DFT results

At the r²SCAN+SOC level, L12 CrPt3 in No. 221 shows a DOS near E_F (about ±0.2 eV) of 1.204 states/eV per atom, a highest spin moment of any atom of 3.212 μ_B and a maximum magnitude of the site-projected orbital moment of 0.151 μ_B. In experiments on CrPt3 (Pm-3m), the ordered moment is 2.22 μB (for Cr, 300 K, ordered alloy).
At the rSCAN level, TiNi4Al5 in No. 123 (fixed CoNi4Al5 cell) shows a DOS near E_F (about ±0.2 eV) of 0.417 states/eV per atom.
At the HSEsol level, Ba2Au2In in No. 71 shows a DOS near E_F (about ±0.2 eV) of 0.587 states/eV per atom.
At the LDA level, 1T-TiSe2 in P-3m1 shows a DOS near E_F (about ±0.2 eV) of 0.340 states/eV per atom and a mean magnitude of the group velocity on the Fermi surface of 3.633 10⁵ m/s.
According to TPSS, Mn2N in P63/mmc has a DOS near E_F (about ±0.2 eV) of 0.897 states/eV per atom.
At the vdW-DF-C09 level, FePSe4 in No. 12 shows a DOS near E_F (about ±0.2 eV) of 0.434 states/eV per atom, a spin polarization P close to the Fermi level of -87.59 % and a highest spin moment of any atom of 1.045 μ_B.
At the LAK level, TaPd in No. 129 (uniaxial strain ∥ [100]: +2%) shows a DOS near E_F (about ±0.2 eV) of 0.480 states/eV per atom and a mean magnitude of the group velocity on the Fermi surface of 4.853 10⁵ m/s.
At the PBEsol level, MgZrMn4 in No. 216 shows a DOS near E_F (about ±0.2 eV) of 1.221 states/eV per atom, a Voigt–Reuss–Hill shear modulus of 71.27 GPa, an E_Hill of 190.7 GPa, a second-order elastic constant C11 of 278.8 GPa, a second-order elastic constant C12 of 153.9 GPa and a second-order elastic constant C44 of 77.83 GPa.
According to optB86b-vdW, PdPt4Ni3 in I4/mmm (+1.5% biaxial strain in the (110) plane) has a DOS near E_F (about ±0.2 eV) of 1.523 states/eV per atom, a spin polarization P close to the Fermi level of -33.96 % and a highest spin moment of any atom of 0.707 μ_B.
At the PBEsol level, Mn5In in No. 65 shows a DOS near E_F (about ±0.2 eV) of 0.991 states/eV per atom, a spin polarization P close to the Fermi level of 1.85 % and a highest spin moment of any atom of 3.094 μ_B.
According to HSE06+D3(BJ), Sn2S2SeTe in No. 156 has a DOS near E_F (about ±0.2 eV) of 0.125 states/eV per atom, a Voigt–Reuss–Hill shear modulus of 20.76 GPa, an E_Hill of 53.12 GPa, a second-order elastic constant C11 of 99.73 GPa, a second-order elastic constant C12 of 44.68 GPa and a second-order elastic constant C13 of 19.48 GPa.
According to r²SCAN+rVV10, BF2 in No. 225 has a DOS near E_F (about ±0.2 eV) of 0.675 states/eV per atom, a mean magnitude of the group velocity on the Fermi surface of 2.196 10⁵ m/s and a structural energy difference relative to the P21/c form of 2343 meV/atom.
According to HSE06, Ag2Ni3Zn in P4/mmm (remark: doubtful: it relaxed to a cell whose proportions differ from the given one's by over 8%) has a DOS near E_F (about ±0.2 eV) of 0.270 states/eV per atom, a Voigt–Reuss–Hill shear modulus of 47.92 GPa, an E_Hill of 128.7 GPa, a second-order elastic constant C11 of 166.4 GPa, a second-order elastic constant C12 of 116.5 GPa and a second-order elastic constant C13 of 127.5 GPa.
According to optB86b-vdW, the (100) facet of Ru2CuAl3 in No. 129 (film thickness 10.6 Å) (remark: doubtful) has a DOS near E_F (about ±0.2 eV) of 0.418 states/eV per atom.
According to r2SCAN, PbSiGe2 in Pmm2 has a DOS near E_F (about ±0.2 eV) of 0.047 states/eV per atom.
At the r2SCAN level, IrRu8 in No. 139 (fixed IrCu8 cell) shows a DOS near E_F (about ±0.2 eV) of 0.827 states/eV per atom.
According to r2SCAN, VNi2Sn in P21/m has a DOS near E_F (about ±0.2 eV) of 0.622 states/eV per atom.
At the PBEsol level, IrPd in No. 187 shows a DOS near E_F (about ±0.2 eV) of 1.673 states/eV per atom, a mean magnitude of the group velocity on the Fermi surface of 2.919 10⁵ m/s, a Voigt–Reuss–Hill shear modulus of 87.71 GPa, an E_Hill of 239.2 GPa, a second-order elastic constant C11 of 454.6 GPa and a second-order elastic constant C12 of 227.9 GPa.
According to rev-vdW-DF2, LaCu in R-3m (on the lattice of SrCu) has a DOS near E_F (about ±0.2 eV) of 1.130 states/eV per atom.
According to r2SCAN, V5Se4 in No. 87 (biaxially strained by +2.25% in the (001) plane) (remark: doubtful: the average over energy may be far from the value at the Fermi level itself, and can even change the other way) has a DOS near E_F (about ±0.2 eV) of 0.677 states/eV per atom.
According to LDA, ordered Nb2In0.5Ga0.5 in No. 12 has a DOS near E_F (about ±0.2 eV) of 0.965 states/eV per atom.
At the BEEF-vdW level, LaIrPb2 in No. 63 shows a DOS near E_F (about ±0.2 eV) of 0.588 states/eV per atom.
At the WC level, Ta2Co6B in No. 225 (FM) shows a DOS near E_F (about ±0.2 eV) of 0.745 states/eV per atom.
According to HSEsol, BaPd2Sb2 in No. 139 (+3.6% [100] uniaxial strain, lateral dimensions fixed) has a DOS near E_F (about ±0.2 eV) of 0.367 states/eV per atom.
According to r2SCAN, HfAgZn in No. 107 has a DOS near E_F (about ±0.2 eV) of 0.722 states/eV per atom and a mean magnitude of the group velocity on the Fermi surface of 4.808 10⁵ m/s.
According to LDA, SrIr3Ga2 in No. 191 (+1.12% shear, axes [1-100] and [11-20]) (remark: doubtful) has a DOS near E_F (about ±0.2 eV) of 0.540 states/eV per atom.
According to r2SCAN, Y3RhAgPdGa3 in P-6 (+1.5% uniaxial strain along [11-20], other dimensions held) has a DOS near E_F (about ±0.2 eV) of 0.762 states/eV per atom, a strain energy of 1.883 meV/atom and a uniaxial stress (tension positive) of 1.897 GPa.
At the HSE06 level, Co2IrNi3Ga2 in No. 115 shows a DOS near E_F (about ±0.2 eV) of 0.308 states/eV per atom, a spin polarization P close to the Fermi level of -24.93 % and a highest spin moment of any atom of 2.090 μ_B.
At the revTPSS level, V2MoCr in Fm-3m (+1.5% uniaxial strain along [110], other dimensions held) shows a DOS near E_F (about ±0.2 eV) of 0.864 states/eV per atom and a mean magnitude of the group velocity on the Fermi surface of 4.994 10⁵ m/s.
According to SCAN+rVV10, VCo2Al in Fm-3m has a DOS near E_F (about ±0.2 eV) of 0.284 states/eV per atom, a mean magnitude of the group velocity on the Fermi surface of 3.563 10⁵ m/s, a spin polarization P close to the Fermi level of 97.39 % and a highest spin moment of any atom of 1.111 μ_B. Experimentally, it has an ordered moment of 0.92 μB (for Co).
At the SG4 level, Zn3SiAl in P63mc (on the lattice of Zn3GaAl) (remark: doubtful: the k-mesh, or the interpolation on it, may be too coarse) shows a DOS near E_F (about ±0.2 eV) of 0.283 states/eV per atom.
According to HSE06, TaNiAl in No. 187 (fixed TaNiGa cell) has a DOS near E_F (about ±0.2 eV) of 0.323 states/eV per atom, a spin polarization P close to the Fermi level of -18.46 % and a highest spin moment of any atom of 0.485 μ_B.